Computed values

## LiCuPO3F (space group Pnma)
HSE06 results
computed minimum direct band gap: 4.55 eV
ρ: 2.43 g/cm³
energy above the convex hull of competing phases: 125 meV/atom

## calcite-type CdCO₃
GW (G0W0 from r²SCAN) results
computed minimum direct band gap: 6.56 eV
QP renormalization factor Z_VBM: 0.79
CBM quasiparticle weight Z: 0.85
computed band gap including spin-orbit coupling: 5.65 eV
computed lowest direct bandgap including spin-orbit interaction: 6.54 eV

## beta-AgBiSe₂
HSE06 results
computed minimum direct band gap: 1.40 eV
computed band gap including spin-orbit coupling: 0.39 eV
computed lowest direct bandgap including spin-orbit interaction: 0.96 eV
measured: AgBiSe2 (P-3m1): band gap = 0.6 eV (at an unstated temperature)

## C₂₀H₁₉N (space group P-1, #2)
HSE06 results
computed minimum direct band gap: 4.01 eV
computed band gap including spin-orbit coupling: 3.99 eV

## half-Heusler HfCoSb (space group F-43m, #216)
HSE06 results
computed minimum direct band gap: 2.49 eV
computed band gap including spin-orbit coupling: 1.44 eV
computed lowest direct bandgap including spin-orbit interaction: 2.43 eV

## La₁₁Y₅O₂₄ (lanthanum yttrium oxide) (space group C2, #5)
HSE06 results
computed minimum direct band gap: 4.82 eV
computed band gap including spin-orbit coupling: 4.60 eV

## KNaNdNbO₅ (space group P4/nmm, #129)
r²SCAN results
remark: 4f levels left out
computed minimum direct band gap: 3.84 eV

## BaZnMnSe3 (space group Cmcm)
HSE06 results
computed minimum direct band gap: 2.36 eV

## ordered Mg₀.₇₅Hg₀.₂₅Te (space group I-42m, #121)
HSE06 results
computed minimum direct band gap: 2.24 eV

## CuRh₂O₆ (copper rhodium oxide) (space group Pmn2₁, #31)
r²SCAN results
computed minimum direct band gap: 0.18 eV

## GaSiO₃ (space group P-31m, #162)
HSE06 results
computed minimum direct band gap: 5.52 eV

## GeTe2 (space group Fdd2)
HSE06 results
computed minimum direct band gap: 1.36 eV

## B8 BeSe
HSE06 results
computed minimum direct band gap: 3.27 eV
computed band gap including spin-orbit coupling: 1.04 eV
measured: BeSe (F-43m): band gap = 4.0 eV; BeSe (zincblende, F-43m): smallest direct gap = 5.5 eV (direct gap at zone centre)

## CaTaO2N (space group P21/c)
HSE06 results
computed minimum direct band gap: 2.41 eV
computed band gap including spin-orbit coupling: 2.32 eV
computed lowest direct bandgap including spin-orbit interaction: 2.32 eV
measured: CaTaO2N (Pnma): optical gap = 2.48 eV (powder, 298 K, approximate absorption onset, UV-Vis reflectance); CaTaO2N (orthorhombic perovskite, Pnma): band gap = 2.4 eV (powder, diffuse reflectance)

## ZnInAlTe4 (space group I-4)
HSE06 results
computed minimum direct band gap: 1.95 eV
computed band gap including spin-orbit coupling: 1.58 eV
computed lowest direct bandgap including spin-orbit interaction: 1.65 eV

## Li₄AlRhO₆ (lithium aluminum rhodium oxide) (space group C2, #5)
HSE06 results
computed minimum direct band gap: 1.15 eV